First-principles data

SCAN gives SnSi₅ in I-4m2 a calculated band gap of 0.5 eV.

As measured, unstrained CaSe (NaCl type, Fm-3m) has a band gap of 3.85 eV (single crystal, 2 K, indirect, X conduction band to Γ valence band). r²SCAN+rVV10 predicts that rock-salt CaSe in Fm-3m (+1% biaxial strain in the (001) plane) has a calculated band gap of 2.5 eV.

PBE+D3(BJ) predicts that SnPtS3Se in P3m1 (-1.6% biaxial strain in the (0001) plane) has a calculated band gap of 0.6 eV.

HSE predicts that PbHgI₄ in P1 has a calculated band gap of 2.1 eV.

In experiments on NbTe4 (P4/mcc), the band gap is 0 eV (metallic, no gap). optB86b-vdW predicts that NbTe₄ in P4/mcc has a calculated band gap of 0.0 eV.

Experimentally, AlGaO3 (alloy, R-3c) has a band gap of 6.45 eV (film, XPS energy-loss onset). HSE03 predicts that AlGaO₃ in Pnma has a calculated band gap of 4.3 eV.

GGA-PBEsol predicts that an In₃Sr(0001) slab in P6₃/mmc (5.0 Å film) has a calculated band gap of 0.0 eV.

In the lab, LiCl (rock salt, Fm-3m) at ambient pressure shows a band gap of 9.4 eV (mostly low-temperature values). HSE03 predicts that rock-salt LiCl in Fm-3m (at 2 GPa) has a calculated band gap of 8.0 eV.